| Element | Electron affinity (eV) |
|---|---|
| arsenic | 0.80 |
| selenium | 2.02 |